First-principles data

| crystal | symmetry | system | functional | result | lab value |
|---|---|---|---|---|---|
| hcp thulium | P6_3/mmc | - | optB88-vdW | unit cell dimension a 3.527 Å; c 5.466 Å | a = 3.537, c = 5.564 Å (hcp, polycrystal, 293 K, X-ray diffraction) |
| hexagonal YH3O3 | P6_3/m | - | r2SCAN meta-GGA | unit cell dimension a 6.268 Å; c 3.530 Å | a = 6.27, c = 3.55 Å (hexagonal) |
| LiCa3OsO6 | R-3c | - | B3LYP | unit cell dimension a 9.373 Å; c 10.816 Å | a = 9.274, c = 10.78 Å (290 K, diffraction) |
| LiNbO3-type zinc metatitanate | - | - | HSE06 hybrid DFT | unit cell dimension a 5.088 Å; c 13.73 Å; ρ_calc 5.217 g/cm^3; average nearest-neighbor distance 1.887 Å; average distance from Zn to its 6 nearest neighbors 2.135 Å | a = 5.095, c = 13.718 Å (LiNbO3 type); ZnTiO3 (R-3): density 5.12 g/cm³ (298 K) |
| Ca3Ag2Zn | Cmmm | - | r2SCAN meta-GGA | unit cell dimension a 5.186 Å; b lattice parameter 15.62 Å; c 3.677 Å; ρ_calc 4.477 g/cm^3; average nearest-neighbor distance 3.176 Å | - |
| Zr2As | I4/mmm | at a pressure of 8 GPa | r2SCAN meta-GGA | unit cell dimension a 3.869 Å; c 14.96 Å; ρ_calc 7.635 g/cm^3; average nearest-neighbor distance 2.730 Å; shortest As nearest-neighbour distance 2.727 Å; first-shell As bond distance (max.) 2.834 Å | - |
| Li14P2N6O3 | P-3 | - | r2SCAN meta-GGA | unit cell dimension a 5.622 Å; c 7.948 Å | a = 5.688, c = 8.085 Å (powder X-ray diffraction) |
| BaFeNiP2 | F222 | - | DFT (PBEsol) | unit cell dimension a 5.334 Å; b lattice parameter 5.336 Å; c 12.29 Å; ρ_calc 5.961 g/cm^3; average nearest-neighbor distance 2.426 Å | - |
| Ti2Pd3 | Cmcm | - | r2SCAN meta-GGA | unit cell dimension a 14.28 Å; b lattice parameter 4.693 Å; c 4.598 Å; ρ_calc 8.946 g/cm^3; average nearest-neighbor distance 2.625 Å | a = 14.33, b = 4.64, c = 4.61 Å (diffraction, on the paper's own axes) |
| Pb3SnS4 | Amm2 | +0.8% biaxial strain parallel to (001) | r²SCAN+rVV10 | unit cell dimension a 8.472 Å; b lattice parameter 4.146 Å; c 11.66 Å; ρ_calc 7.043 g/cm^3; average nearest-neighbor distance 2.652 Å; shortest Pb nearest-neighbour distance 2.666 Å | - |
| Sr2TaNbO7 | Cm | - | r2SCAN meta-GGA | unit cell dimension a 6.897 Å; b lattice parameter 10.31 Å; c 5.639 Å; ρ_calc 4.751 g/cm^3; average nearest-neighbor distance 1.965 Å; conventional unit cell angle β 102.1 ° | - |
| PtCu2Al | I-4m2 | - | r2SCAN meta-GGA | unit cell dimension a 3.763 Å; c 7.340 Å | - |
| WMo2Ru5 | Fmm2 | - | r2SCAN meta-GGA | unit cell dimension a 5.521 Å; b lattice parameter 8.812 Å; c 9.420 Å | - |
| CaSn2Se3 | C2/m | Sc-for-Ca substitution (Sc_Ca), 1/5 substitution | DFT (PBEsol) | unit cell dimension a 7.221 Å; b lattice parameter 12.64 Å; c 4.173 Å; average distance from the dopant site to its 6 nearest neighbors 2.763 Å; relative variation of the volume per atom -0.968 % | - |
| Sc3RhAu2 | P4/mmm | - | r2SCAN meta-GGA | unit cell dimension a 3.304 Å; c 10.13 Å; ρ_calc 9.482 g/cm^3; average nearest-neighbor distance 2.865 Å; closest atom–atom distance 2.819 Å | - |
| FeCo2Ga | Fm-3m | Mn substituting for Fe, 1 in 8 | r2SCAN meta-GGA | unit cell dimension a 5.675 Å; average distance from the dopant site to its 8 nearest neighbors 2.484 Å; relative variation of the volume per atom 0.212 % | - |